DFT (r2SCAN) gives PdNiScSi3 (I4/mmm) (remark: metallic, and in good metals electrons carry most of the heat) a ratio of bulk to shear moduli (K/G) of 1.83, a longitudinal acoustic velocity of 6.88 km s⁻¹, a transverse sound velocity of 3.87 km s⁻¹, a mean acoustic wave velocity of 4.31 km s⁻¹, a Debye temperature TD of 520 K and a minimum lattice thermal conductivity of 1.3 W m⁻¹ K⁻¹.
DFT (r2SCAN) gives Sn3Pt12Nb (P4/mmm) a plasma energy of 2.17 eV, a Fermi velocity vF (rms) of 3.14 ×10⁵ m/s, a ρ0λ product of 36.5 ×10⁻¹⁶ Ω m², a min. plasma freq. of 1.67 eV, a Drude plasma energy (maximum over directions) of 2.38 eV and a resistivity × MFP along the best axis of 30.1 ×10⁻¹⁶ Ω m².
r²SCAN+rVV10 gives K4Na2SbAs (P-6m2) a modulus of the arsenic nuclear quadrupole coupling e²Qq/h of 12.6 MHz and a highest nuclear quadrupole resonance frequency of arsenic of 6.32 MHz.
DFT (r2SCAN) predicts that Sc2P (P4/nmm) has a logarithmic derivative of the magnetic moment with respect to volume of 2.16 and a K of 96.4 GPa.
DFT (r2SCAN) gives NpO5As (C2/c) a distance to the convex hull of 0.0 meV/atom, an atomization energy per atom of 5.35 eV per atom, a calculated density of 5.79 g cm⁻³ and a SOC-corrected formation energy of -2.311 eV per atom.
DFT (r2SCAN) predicts that VMgBiO5 (P2_1/c) has an rms vibrational amplitude of bismuth along a single axis at T = 298 K of 0.079 angstrom, an rms vibrational amplitude of magnesium along a single axis at T = 298 K of 0.082 angstrom, an rms vibrational amplitude of vanadium along a single axis at T = 298 K of 0.071 angstrom and an rms vibrational amplitude of oxygen along a single axis at T = 298 K of 0.098 angstrom.
DFT (r2SCAN) predicts that B2 RhYb has a density of states at the Fermi energy of 1.82 per eV per atom.
DFT (r2SCAN) gives Al3Pd4MgLa2 (P-4m2) a 5d orbital population per La atom (occupied states) of 2.1, a lanthanum 5d band centre (filled states only, Fermi level at zero) of -2.28 eV, a 4f orbital population per La atom (occupied states) of 0.1, a lanthanum 4f band centre (filled states only, Fermi level at zero) of -1.94 eV, a 4d orbital population per Pd atom (occupied states) of 9.4 and a palladium 4d band centre (filled states only, Fermi level at zero) of -3.57 eV.
r²SCAN+rVV10 gives Cs3HgI3 (R-3) a formation enthalpy of -1.40 eV per atom.
DFT (r2SCAN) predicts that a Ga_Si center (6-fold site) in Au6BaSi8 (R-3) (substituted fraction x = 1/16) has a density of states within about 0.4 eV of the Fermi energy of 0.354 states/eV per atom.
DFT (r2SCAN) gives Al5Au4Ca2 (Fmmm) a shortest Au–Al distance of 2.56 angstrom and a shortest Ca–Au distance of 3.14 angstrom.
r²SCAN+rVV10 gives cadmium hydrazinium sulfate (P-1) a shortest N–H distance of 1.02 angstrom, a shortest S–O distance of 1.48 angstrom and a shortest Cd–O distance of 2.30 angstrom.
r²SCAN+rVV10 gives Bi2RhCa (P4/nmm) a 11 component of the elastic stiffness tensor in Voigt notation of 100 GPa, a 12 component of the elastic stiffness tensor in Voigt notation of 48.4 GPa, a 13 component of the elastic stiffness tensor in Voigt notation of 30.4 GPa, a 33 component of the elastic stiffness tensor in Voigt notation of 73.6 GPa, a 44 component of the elastic stiffness tensor in Voigt notation of 23.5 GPa and a 66 component of the elastic stiffness tensor in Voigt notation of 32.2 GPa.
DFT (LDA) predicts that Zr2Hf2S5Se3 (Pm) ([100]–[010] shear strain: +1.5%) has a hole conductivity effective mass (directional harmonic mean) of 0.254 m₀.
DFT (r2SCAN) predicts that strontium oxide (P6_3/mmc) has a lowest zone-center optical phonon frequency (negative if imaginary) of 116.2 1/cm, a Tr(κL)/3 at room temperature of 8.827 W m⁻¹ K⁻¹, a lattice thermal conductivity perpendicular to the c axis at room temperature of 8.478 W m⁻¹ K⁻¹, a c-axis component of the lattice thermal conductivity tensor at room temperature of 9.526 W m⁻¹ K⁻¹ and a Tr(κL)/3 at room temperature with zero isotopic mass variance of 8.855 W m⁻¹ K⁻¹. As measured, SrO (Fm-3m) has a thermal conductivity of 10 W/(m K) (300 K), a thermal conductivity of 10 W/(m K) (ceramic, 298 K) and a thermal conductivity of 12 W/(m K) (300 K).
DFT (LDA) predicts that Ge2TeS2Se (Cm) has a formation enthalpy of -0.16 eV per atom.